Simulation summary

- monoclinic tin dioxide (SnO2) (Cc, monoclinic): HSE06+BSE binding energy of the lowest zero-momentum exciton 1.176 eV, index of refraction n at a wavelength of 589 nm accounting for electron-hole attraction 1.951 [expt.: SnO2 (P42/mnm): exciton binding 0.03 eV (from the exciton spectra); SnO2 (rutile, P42/mnm): refractive index 2 (approximate)]
- monoclinic Y2Mn2CSi2 (C2/m, monoclinic), P = 1.5 GPa: PBEsol+SOC magnetic moment per atom 0.26 μB/atom
- tetragonal cadmium zinc sulfide (Cd4ZnS5) (I-4m2, tetragonal), -0.8% isotropic strain within the (001) plane: PBEsol mean atomic volume 23.5 Å^3/atom
- cubic perovskite lanthanum gallate: rev-vdW-DF2 electron effective mass m* 0.65 m₀
- MoSi2-type Hf2Cu (I4/mmm): r2SCAN temperature coefficient of resistance (TCR) at 300 K 0.35 % per K, resistivity ρ at T = 77 K 6.0 μΩ·cm, ρ_wire (8 nm, 300 K, best of three axes) 47 μΩ·cm, electronic mean free path λ at T = 300 K weighted by contribution to the current 7.1 nm, Drude relaxation time at 300 K 13 fs, electronic heat conductivity λe at 300 K by the Wiedemann–Franz–Lorenz law 24 W/(m K)
- Mn3RuS6 (R-3): r2SCAN plasma frequency ωp 1.94 eV, root-mean-square Fermi velocity 2.66 ×10⁵ m/s, ρλ 37.2 ×10⁻¹⁶ Ω m², smallest intraband plasma frequency 1.81 eV, maximum Drude plasma frequency 2.16 eV, product of resistivity and electron mean free path along the most favourable axis 30.4 ×10⁻¹⁶ Ω m²
- monoclinic intermetallic Ca3Zn3Ga (C2/m, monoclinic): r2SCAN real part ε1 of the complex permittivity for 633 nm light -9.2, imaginary part of the dielectric function at 633 nm 12
- (1 0 0)-oriented tetragonal La5As4H surface (I4/m, tetragonal): r2SCAN work function φ 2.78 eV
- orthorhombic niobium dioxyfluoride (NbO2F) (Ima2, orthorhombic): r2SCAN (remark: without LO-TO splitting) highest Γ-point phonon frequency 1003 cm-1
- monoclinic thallium zinc vanadium fluoride (Tl2ZnV3F12) (C2/m, monoclinic): r2SCAN+U total ms (with SOC) 7.00 μB per formula unit
- L21 Fe2TaGa: r2SCAN absorption cross section per particle volume (C_abs/V) for a small sphere immersed in water, 400 to 700 nm 10 μm²/μm³, absorption cross section per particle volume (C_abs/V) for a small sphere immersed in water, 700 to 1350 nm 4.9 μm²/μm³
- rhombohedral sodium yttrium uranium telluride (Na4Y3UTe8) (R-3m, rhombohedral): r2SCAN+rVV10 electron effective mass m* 0.50 m₀
- tetragonal intermetallic Ta5Nb3 (P4/mmm, tetragonal): r2SCAN lattice parameter a 3.302 Å, lattice parameter c 13.21 Å, calculated density 13.63 g cm⁻³, mean NN distance 2.855 Å
- orthorhombic zinc tetrafluoroberyllate (ZnBeF4) (Pnma, orthorhombic): a hybrid's calculation of manganese's light (HSE06 ΔSCF on r2SCAN+U's structure, scaled to measurement) Mn²⁺ emission energy 2.06 eV
- triclinic C11H11BF2O3S (P-1, triclinic): r2SCAN+rVV10 shifted to the HSE06 gap 589 nm refractive index along an indicatrix axis inclined at 27° to b 1.54, principal refractive index at 589 nm (axis inclined 31° to c) 1.84, refractive index at 589 nm for light polarized at 42° to a 2.53
- rhombohedral intermetallic Ni3Sn2 (R-3m, rhombohedral): r2SCAN real part ε1 of the complex permittivity for 633 nm light -8.8, imaginary part of the dielectric function at 633 nm 16
- Ti3WAl2C2 (P3m1), (11-20) surface, 6.0 Å film: HSE06 calculated bandgap 0.00 eV
- tetragonal uranium nickel arsenide (UNiAs2) (P4/nmm, tetragonal): r2SCAN mean Bader effective charge QB of U 1.60 e, mean Bader effective charge QB of Ni -0.09 e, mean Bader effective charge QB of As -0.76 e
- rhombohedral Al5P2As2Sb (R3m, rhombohedral), P = 6 GPa: r2SCAN lowest optical phonon frequency at Γ (imaginary shown as negative) 44.88 cm-1
- tetragonal InSb2O4Cl (P4/mmm, tetragonal): r2SCAN 5p-projected electron count per Sb site in the occupied bands 1.5, centre of gravity of the occupied Sb 5p states with respect to the top of the valence band -4.24 eV, 2p-projected electron count per O site in the occupied bands 5.0, centre of gravity of the occupied O 2p states with respect to the top of the valence band -3.92 eV, 3p-projected electron count per Cl site in the occupied bands 5.6, centre of gravity of the occupied Cl 3p states with respect to the top of the valence band -2.31 eV
- hexagonal Dy3CuSiSe7 (P6_3, hexagonal): r2SCAN highest polar longitudinal optical phonon frequency 450 cm-1
- orthorhombic intermetallic TiZnSn (Amm2, orthorhombic): r2SCAN DOS at EF 0.47 per eV per atom
- tetragonal intermetallic Y2Pd3AgGa4 (P-4m2, tetragonal): r2SCAN reflectance at 450 nm 47 %, reflectance at 550 nm 58 %, reflectance at 633 nm 67 %, reflectance at 650 nm 69 %
- amorphous Si75Zr16P9 oxide: r2SCAN+rVV10 (remark: a learned potential made the glass) mass density (ρ) 2.606 g cm⁻³, modulus of elasticity 62.897 GPa, mean coordination of the cations 4.204, mean nearest-neighbour bond distance 1.694 Å, formation energy relative to the pure elements -3.003 eV/atom
- hexagonal intermetallic Sr5Bi3 (P6_3/mcm, hexagonal): r2SCAN+rVV10 average phonon frequency 85 cm-1, Debye temperature from the mean lattice vibrational frequency 163 K, widest phononic band gap 0 cm-1, E_ZPE 15.8 meV atom⁻¹, specific heat at constant volume at 298 K 0.184 J/g·K
- Sr2MgSb2 (Cmc21), Ni on Mg's site, in the growth that favours it most: r2SCAN+rVV10 with HSE06 band edges energy of formation for net charge +3 with the electron chemical potential at the VBM 1.71 eV, energy of formation for net charge +2 with the electron chemical potential at the VBM 1.40 eV, energy of formation for net charge +1 with the electron chemical potential at the VBM 1.14 eV, energy of formation for net charge 0 with the electron chemical potential at the VBM 1.13 eV, energy of formation for net charge -1 with the electron chemical potential at the VBM 1.86 eV, energy of formation for net charge -2 with the electron chemical potential at the VBM 3.36 eV
- (0 1 0)-oriented orthorhombic CdCr2SeS3 surface (Imm2, orthorhombic): r2SCAN surface formation energy 1.11 J/m²
- Ti2RhCu (I4/mmm): r2SCAN reflectance at 450 nm 41 %, reflectance at 550 nm 44 %, reflectance at 633 nm 52 %, reflectance at 650 nm 54 %
- orthorhombic CdZn4Te4Se (Imm2, orthorhombic), Se-site F, at the chemical potential limit most favorable to the defect: r2SCAN+rVV10 with HSE06 band edges E_form (EF at midgap) 1.42 eV
- tetragonal scandium zirconium oxide (Sc3ZrO) (P4/mmm, tetragonal): r2SCAN shear modulus μ 37.4 GPa, modulus of elasticity 97.8 GPa, Poisson's ratio ν 0.31, calculated density 4.26 g cm⁻³, bulk modulus under hydrostatic loading 81.9 GPa, Ranganathan–Ostoja-Starzewski anisotropy index 4.1
- orthorhombic rubidium gold bromide (Rb3AuBr6) (Immm, orthorhombic): r2SCAN+rVV10 calculated Eg (direct) 1.06 eV, calculated band gap with SOC 0.95 eV
- tetragonal intermetallic NbNiRu2 (P4/mmm, tetragonal): r2SCAN minimum niobium–ruthenium bond distance d_min 2.67 Å, minimum nickel–ruthenium bond distance d_min 2.67 Å